{"formula": "tetragonal BaIr2Sn2", "sg": "I4/mmm", "xc": "DFT-r2SCAN", "barium electric field gradient (Vzz) [×10²¹ V/m²]": -11.5, "(Vxx − Vyy)/Vzz at the Ba site": 0.00, "Ba NQCC (absolute value) [MHz]": 65.7, "position of the highest-frequency peak in the barium NQR spectrum [MHz]": 32.9, "tin electric field gradient (Vzz) [×10²¹ V/m²]": 9.23, "(Vxx − Vyy)/Vzz at the Sn site": 0.00}
{"formula": "NaMnCl3", "sg": "R-3", "xc": "r²SCAN+U", "specific heat at constant volume at 298 K [kJ/(kg K)]": 0.643}
{"formula": "monoclinic Y6P3TeS2", "sg": "C2/m", "xc": "DFT-r2SCAN", "C11 [GPa]": 185, "C12 [GPa]": 29.3, "C13 [GPa]": 35.4, "C22 [GPa]": 160, "C23 [GPa]": 69.0, "C33 [GPa]": 151}
{"formula": "PaOBr2", "sg": "R3m", "xc": "r²SCAN+rVV10", "Br 4p PDOS per atom integrated over occupied states": 5.2, "centroid of the occupied Br 4p PDOS (EF = 0) [eV]": -4.08}
{"formula": "triclinic C8H12Cd2O11", "sg": "P-1", "xc": "r²SCAN+rVV10", "energy separation between the two highest valence bands [eV]": 0.02}
{"formula": "monoclinic Ca2Ir2InSn3", "sg": "Cm", "case": "(010) surface, Ca2Ir2InSn3-terminated, with Ca2Ir2InSn3 beneath", "xc": "DFT-r2SCAN", "surface energy σ [J m-2]": 1.17}
{"formula": "monoclinic Fe4Rh2Pd5", "sg": "C2/m", "xc": "DFT-r2SCAN", "E_f [eV per atom]": -0.11}
{"formula": "1T-HfTe2", "xc": "r²SCAN+rVV10", "average linear TEC at T = 100 K [×10⁻⁶ K⁻¹]": 12.7, "average linear TEC at T = 200 K [×10⁻⁶ K⁻¹]": 14.2, "average linear TEC at T = 300 K [×10⁻⁶ K⁻¹]": 14.4, "average linear TEC at T = 400 K [×10⁻⁶ K⁻¹]": 14.4, "average linear TEC at T = 500 K [×10⁻⁶ K⁻¹]": 14.4, "average linear TEC at T = 700 K [×10⁻⁶ K⁻¹]": 14.2}
{"formula": "orthorhombic Fe4Co", "sg": "Fmmm", "xc": "r²SCAN + SOC", "spin magnetization [T]": 2.53}
{"formula": "tetragonal Ba13Sn8Si6As22", "sg": "I-42m", "case": "O at the As position, 8g site at (0.19, 0, 0.5)", "xc": "DFT-HSE06", "(+1/0) defect level above the top of the valence band [eV]": 1.15, "(+1/0) defect level below the bottom of the conduction band [eV]": 0.02}
{"formula": "FrPaO3", "sg": "Pm-3m", "xc": "DFT-r2SCAN", "volume [Å³ per atom]": 17.7}
{"formula": "Ca3Cu2Au4", "sg": "C2/m", "xc": "DFT-r2SCAN", "width of the hyperbolic region [eV]": 0.00, "interband ε2 averaged over 800–2500 nm": 22}
{"formula": "orthorhombic ScOCl", "sg": "Pmmn", "case": "freestanding sheet, 2-layer slab", "xc": "DFT (LDA)", "remark": "doubtful", "orientationally averaged effective hole mass (harmonic average) [m_0]": 0.730}
{"formula": "orthorhombic Gd2Pt3InGa4", "sg": "Cmc2_1", "xc": "DFT-r2SCAN", "DOS at EF [per eV per atom]": 0.42}
{"formula": "orthorhombic SrCa2Ir", "sg": "Cmcm", "xc": "DFT-r2SCAN", "plasma frequency [eV]": 2.82, "rms Fermi velocity ⟨v_F²⟩^(1/2) [×10⁵ m/s]": 4.14, "ρ0λ product [×10⁻¹⁶ Ω m²]": 26.3, "lowest plasma frequency ωp [eV]": 2.63, "max. plasma freq. [eV]": 3.08, "resistivity–mean free path product along the best axis [×10⁻¹⁶ Ω m²]": 22.5}
{"formula": "tetragonal InO", "sg": "I4/mmm", "case": "F at the O position, at the allowed chemical potentials that minimize its formation energy", "xc": "r²SCAN with HSE06 band edges", "formation energy with the Fermi level at midgap [eV]": -0.53}
{"formula": "trigonal Hf3S4SeTe", "sg": "P3m1", "case": "(0001) in-plane biaxial strain of -0.8%", "xc": "HSE06+D3(BJ)", "D(E) averaged from about 0.2 eV below to about 0.2 eV above EF [states/eV per atom]": 0.149}
{"formula": "monoclinic Ag5Sc2F12", "sg": "C2/m", "xc": "DFT-r2SCAN", "remark": "elastically unstable", "C46 [GPa]": -7.9}
{"formula": "A15 Nb3Te(110)/bixbyite Dy2O3(110)", "xc": "r²SCAN+rVV10", "remark": "this method failed a lab check: work of separation", "work per unit area to separate the interface into two free surfaces [J m-2]": 2.21}
{"formula": "orthorhombic CdSbS2Cl", "sg": "Pnma", "case": "Te at the Sb position", "xc": "r²SCAN with HSE06 band edges", "(+1/0) defect level above the top of the valence band [eV]": 1.57, "(+1/0) defect level below the bottom of the conduction band [eV]": 0.84, "(0/−1) defect level above the top of the valence band [eV]": 1.58, "(0/−1) defect level below the bottom of the conduction band [eV]": 0.82}
{"formula": "orthorhombic LuBiO3", "sg": "Pnma", "case": "H interstitial, at the allowed chemical potentials that minimize its formation energy", "xc": "r²SCAN with HSE06 band edges", "formation energy with the Fermi level at midgap [eV]": 0.93}
{"formula": "La4PN2Te2", "sg": "C2/m", "xc": "DFT-HSE06", "largest magnitude of the magnetisation integrated over one P-centred atomic sphere [Bohr magnetons]": 0.41, "largest magnitude of the magnetisation integrated over one Te-centred atomic sphere [Bohr magnetons]": 0.10}
{"formula": "cubic VCo", "sg": "Pm-3m", "xc": "DFT-r2SCAN", "a-axis lattice constant [Å]": 2.889, "ρ [g/cc]": 7.570, "average distance from each atom to its closest neighbor [Å]": 2.502, "mean Co–neighbor distance (8 nearest neighbors) [Å]": 2.502}
{"formula": "orthorhombic La3AsS2", "sg": "Immm", "xc": "r²SCAN+rVV10", "abs. cross section per particle volume (small sphere in water, 400–700 nm) [μm²/μm³]": 13, "abs. cross section per particle volume (small sphere in water, 700–1350 nm) [μm²/μm³]": 30}
{"formula": "orthorhombic BaCeCuTeSe2", "sg": "Cmcm", "xc": "r²SCAN+rVV10", "volume [Å³ per atom]": 29.8}
{"formula": "ReO3", "sg": "P6/mmm", "case": "(10-10) surface, 6.2 Å film", "experimental value": "ReO3 (Pm-3m): work function 6.75 eV (film, polycrystalline)", "xc": "vdW-DF-cx", "E_vac − EF [eV]": 6.41}
{"formula": "tetragonal Ta2Se(001)/trigonal Ta2C(10-10)", "xc": "r²SCAN+rVV10", "work per unit area to separate the interface into two free surfaces [J m-2]": 1.89, "shortest distance across the interface [Å]": 2.51, "work function difference (Ta2Se minus Ta2C) [eV]": -0.05}
{"formula": "orthorhombic Al4P3As", "sg": "Amm2", "case": "neutral As-site vacancy, cell size N_atoms = 32", "xc": "GW (G0W0@r²SCAN)", "remark": "doubtful", "theoretical energy gap between occupied and unoccupied states [eV]": 0.463}
{"formula": "monoclinic MoGeAs", "sg": "C2/m", "xc": "DFT-r2SCAN", "molybdenum electric field gradient (Vzz) [×10²¹ V/m²]": -7.58, "(Vxx − Vyy)/Vzz at the Mo site": 0.17, "Mo NQCC (absolute value) [MHz]": 4.03, "position of the highest-frequency peak in the molybdenum NQR spectrum [MHz]": 1.20, "germanium electric field gradient (Vzz) [×10²¹ V/m²]": -6.58, "(Vxx − Vyy)/Vzz at the Ge site": 0.77}
{"formula": "tetragonal HfTiAu4", "sg": "P4/mmm", "xc": "DFT-r2SCAN", "volume [Å³ per atom]": 17.7}
{"formula": "CaMoO4", "sg": "I41/amd", "case": "at 300 K", "experimental value": "CaMoO4 (I41/a): thermal conductivity 3.95 W/(m K) (in the basal plane, 295 K, quoted from Flournoy and Brixner 1965), thermal conductivity 3.82 W/(m K) (along c, 295 K, quoted from Flournoy and Brixner 1965)", "xc": "DFT-r2SCAN", "κ_lat (a axis) [W/m·K]": 2.9, "b-direction phonon thermal conductivity kph [W/m·K]": 2.9, "κL along c [W/m·K]": 2.3}
{"formula": "orthorhombic Zn2AlO2N", "sg": "Cmc2_1", "xc": "DFT-r2SCAN", "mean vibrational wavenumber of the Zn sublattice [cm⁻¹]": 183, "mean vibrational wavenumber of the Al sublattice [cm⁻¹]": 449, "mean vibrational wavenumber of the O sublattice [cm⁻¹]": 459, "mean vibrational wavenumber of the N sublattice [cm⁻¹]": 613}